First-principles data

Nb2Fe3Ru [R-3m]; r²SCAN; first-neighbor distance r(Fe–Fe) 2.44 angstrom; NN Fe–Ru separation 2.50 angstrom; NN Nb–Ru separation 2.86 angstrom
orthorhombic CaAg [Cmcm]; r²SCAN; reflectivity at 450 nm 67 %; reflectivity at 550 nm 70 %; reflectivity at 633 nm 71 %; reflectivity at 650 nm 71 %
Ru5Ir4 [I4/mmm]; r²SCAN; formation energy -0.01 eV per atom
orthorhombic NbFeSi [Pnma], double counting: fixed, bands: pbesol, kelvin: 600; PBEsol+DMFT at 600 K with a fixed double counting; share of the density of states projected onto magnetic ions at the poorer gap edge in dynamical mean-field theory (0 if there is no gap or a wide band sets it) 0.00 %
cubic Er4NiGa12 [Im-3m]; r²SCAN; per-atom electron population of the occupied Ga(4p) states 2.0; centre of gravity of the occupied Ga 4p states with respect to the Fermi energy -3.62 eV
cubic ScMgCd2 [Fm-3m]; r²SCAN; calculated band-gap energy 0.00 eV
monoclinic ordered K0.5Li0.5MnSi2O6 [C2/m]; r²SCAN+U; centroid of the K-projected phonon DOS 90 1/cm; centroid of the Li-projected phonon DOS 345 1/cm; centroid of the Mn-projected phonon DOS 279 1/cm; centroid of the Si-projected phonon DOS 595 1/cm; centroid of the O-projected phonon DOS 511 1/cm
Cu2HgSiSe2S2 [C2]; r²SCAN + SOC (remark: The undoped crystal's own electrons and holes change the coefficient by 10 μV/K or more up to 10¹⁸ per cm³ at 600 K and up to 10¹⁹ at 900 K, and the second set's often at heavier doping and lower temperature too. Those values, of which some even have their sign reversed, hang on the gap, and on giving electrons and holes the same relaxation time. r2SCAN usually makes a gap too narrow. HSE06 gives these bands a gap of 1.19 eV); relaxation-time-normalized electrical conductivity of the undoped crystal along its most conductive axis at 300 K 0.00036 ×10¹⁸ per Ω m s; relaxation-time-normalized electrical conductivity of the undoped crystal along its most conductive axis at 600 K 0.076 ×10¹⁸ per Ω m s; relaxation-time-normalized electrical conductivity of the undoped crystal along its most conductive axis at 900 K 0.61 ×10¹⁸ per Ω m s; undoped electrical conductivity over relaxation time along the second principal axis at 300 K 0.00030 ×10¹⁸ per Ω m s; undoped electrical conductivity over relaxation time along the second principal axis at 600 K 0.073 ×10¹⁸ per Ω m s; undoped electrical conductivity over relaxation time along the second principal axis at 900 K 0.60 ×10¹⁸ per Ω m s
triclinic CaCdVO3Te [P1]; r²SCAN; magnetization M 0.00 Bohr magnetons per atom
tetragonal NbV4Au5 [P4/mmm]; PET-OMat-S (machine-learned potential); lowest zone-center optical phonon frequency (negative if imaginary) 40.70 1/cm
C13H13BrN2O4 [P-1]; r²SCAN+rVV10; mean Bader charge on carbon atoms 0.11 e; mean Bader charge on hydrogen atoms 0.15 e; mean Bader charge on oxygen atoms -0.74 e; mean Bader charge on nitrogen atoms -0.17 e; mean Bader charge on bromine atoms -0.08 e
trigonal KNiRuCl6 [P312]; r²SCAN+U+rVV10; Vzz at the Cl nucleus -14.0 ×10²¹ V/m²; Cl quadrupolar asymmetry parameter ηQ 0.84; magnitude of CQ(Cl) 27.7 MHz; highest NQR transition frequency for Cl 15.4 MHz
Tl3PS4 [Pnma]; PBEsol; average volume per atom 26.0 Å³/atom; vs measured: volume = 26.53 Å³/atom (diffraction)
tetragonal ordered Ta2.5Nb0.5Rh [P-4m2]; PET-OMAD-S (machine-learned potential) (remark: without LO-TO splitting); highest-frequency Γ mode without LO–TO splitting 268 1/cm
BiTaF8 [P21/m]; r²SCAN+rVV10; bulk-to-shear modulus ratio 2.14; longitudinal wave speed cL 2.91 km/s; transverse sound velocity 1.56 km/s; average speed of sound 1.75 km/s; Debye temperature θD 213 K; minimum lattice thermal conductivity 0.56 W/(m·K)
tetragonal Ni3Pd [I4/mmm]; r²SCAN; ρ 9.99 g/cm³; decomposition energy (negative if stable) 48 meV per atom; atomisation energy per atom 4.47 eV per atom; DOS at EF 1.25 per eV per atom
cubic perovskite PbZrO3; r²SCAN + SOC; spin splitting ΔEVB 0.00 meV; spin-splitting coefficient αVB 0.00 eV Å; SOC-induced conduction-band spin splitting 0.00 meV; SOC-induced spin-splitting parameter α (conduction band) 0.00 eV Å
monoclinic YCo3O6 [C2/m]; HSE06; calculated band-gap energy 4.17 eV
PtZn3 [Pmmn], (100) surface, 4.4 Å film; optB88-vdW; work function Φ 4.28 eV
monoclinic AuVTe4 [P21/c]; r²SCAN+rVV10; mean Bader charge on gold atoms -0.16 e; mean Bader charge on vanadium atoms 1.08 e; mean Bader charge on tellurium atoms -0.23 e
monoclinic WICl3 [C2/c]; HSE06; largest sphere-integrated W moment magnitude 1.16 μ_B
YSc14Zr [P4/mmm]; r²SCAN; partial DOS of Y 4d states at EF per eV and Y atom 0.57; partial DOS of Sc 3d states at EF per eV and Sc atom 0.85; partial DOS of Zr 4d states at EF per eV and Zr atom 0.72
TaNb2Se4S2 [Cm]; r²SCAN+rVV10; NN Ta–S separation 2.48 angstrom; NN Nb–Se separation 2.59 angstrom
Mg3Nb2O8 [Cmce], F on O's site, site 16g at 0.24 0.12 0.49, in the growth that favours it most; r²SCAN with HSE06 band edges (remark: further charges may be stable); ΔEf(q = +1) with the Fermi energy at the VBM -2.57 eV; ΔEf(q = 0) with the Fermi energy at the VBM 1.70 eV; ΔEf(q = -1) with the Fermi energy at the VBM 6.45 eV
glassy Si0.58B0.36Zr0.06O1.82; r²SCAN (remark: a learned potential made the glass); total dielectric constant (electronic + ionic) 4.193
orthorhombic Li2PbMgO4 [Pmn21]; a fit to the RPA's screening (on r²SCAN's bands); range-separation parameter 1.28 Å⁻¹
orthorhombic HfPd2Cu [Pmmn]; r²SCAN; formation energy -0.63 eV per atom
La2NiRhGe4 [Amm2], (001) surface, ending in half a plane of Ge over Ge and La and, on the other side, ending in half a plane of Ge over La; r²SCAN; average surface energy 1.44 J/m^2; mean tensile surface stress τ (in-plane average) 0.5 N/m
monoclinic C10H11BrO [P21]; r²SCAN+rVV10; mean Bader charge on carbon atoms 0.03 e; mean Bader charge on hydrogen atoms 0.10 e; mean Bader charge on oxygen atoms -1.20 e; mean Bader charge on bromine atoms -0.19 e
tetragonal Nb2Ir2GaBi [I-42d]; r²SCAN; bulk-to-shear modulus ratio 2.58; longitudinal wave speed cL 4.72 km/s; transverse sound velocity 2.39 km/s; average speed of sound 2.68 km/s; Debye temperature θD 296 K; minimum lattice thermal conductivity 0.73 W/(m·K)
monoclinic C6H4O2NI [P21]; r²SCAN+rVV10; Vzz at the N nucleus -2.38 ×10²¹ V/m²; N quadrupolar asymmetry parameter ηQ 0.08; magnitude of CQ(N) 1.18 MHz; highest NQR transition frequency for N 0.907 MHz; Vzz at the I nucleus 109 ×10²¹ V/m²; I quadrupolar asymmetry parameter ηQ 0.07
bulk Janus 2H-MoSeS, T = 600 K; r²SCAN+rVV10; median phonon MFP for thermal transport 66 nm; thermal-conductivity-weighted median phonon group velocity 3.1 km/s; median phonon lifetime (heat-carrying modes) 17 ps